the zinc platinum rhodium oxide ZnPt2RhO6 (Cmmm) was studied in r²SCAN, where its density equals 9.78 g/cm³, its cohesive energy equals 4.39 eV/atom and its states at Fermi level equals 0.338 per eV per atom.

LiEr3SiS7 (P63) was studied in r²SCAN+rVV10, where its energy of formation equals -1.9 eV per atom.

Within HSE06, the uranium vanadium oxide UV2O8 (C2/m) is found to have a calculated band gap of 3.4 eV.

The point defect V_Sn⁰ in alpha-SnO (P4/nmm) (32-site supercell, μ_Sn at the Sn-rich limit) was studied in PET-OMAD-S (machine-learned potential) (remark: doubtful: it includes the strain energy of another functional's geometry), where its defect formation energy equals 2.0 eV.

Within r²SCAN, half-Heusler ThRhSb is found to have an energy of formation of -1.2 eV per atom.

Within HSE06, Cs2PbI2Cl2 (I4/mmm) is found to have a calculated band gap of 3.2 eV. Measurements on it find an optical gap of 3.04 eV (direct, exciton absorption subtracted, UV-vis diffuse reflectance).

Within PW91, antifluorite Li2Se (Fm-3m) is found to have a calculated band gap of 3.0 eV.

the calcium cadmium phosphide CaCd2P2 (P-3m1) was studied in HSE06, where its calculated smallest direct gap equals 1.759 eV. In the lab, CaCd2P2 (P-3m1) shows a band gap of 1.58 eV (powder, photoluminescence).

Within r²SCAN, cristobalite-type BPO4 (I-4) ((100)-plane biaxial strain: +3%, cell clamped out of plane) (remark: doubtful) is found to have a shortest distance from P to its first shell of neighbours of 1.529 Å and a longest distance from P to its first shell of neighbours of 1.532 Å.

Gd2Ru3Os2Ga9 (I4/mmm) was studied in r²SCAN, where its density equals 10.60 g/cm³, its cohesive energy equals 4.76 eV/atom and its states at Fermi level equals 0.198 per eV per atom.

ordered Zn0.5Cd0.5O (Cm) (-2% isotropic strain within the (010) plane) was studied in GGA-PBE, where its energy relative to the unstrained cell equals 4.705 meV/atom and its mean in-plane stress, positive in tension equals -2.456 GPa.

the lithium beryllium fluoride Li2BeF4 (Pnma) was studied in r²SCAN, where its density equals 1.88 g/cm³, its energy above competing phases equals 29 meV/atom and its cohesive energy equals 4.80 eV/atom.

Within r²SCAN+U, the lithium nickel iron oxide Li3Ni5FeO9 (Imm2) is found to have a net moment of 0.2 μB per atom.

Within HSE06, Ac2ZnO4 (Cmce) is found to have a calculated band gap of 2.8 eV.

Within r²SCAN, Zr3Tc3Si2B (P-62m) is found to have a net moment of 0.0 μB per atom.

the titanium molybdenum gallium hydride Ti3Mo2Ga3H (P63/mcm) was studied in GGA-PBE, where its largest atomic moment equals 0.08 μB, its magnetisation equals 0.04 T and its size of the spin polarisation at Fermi level equals 6 %.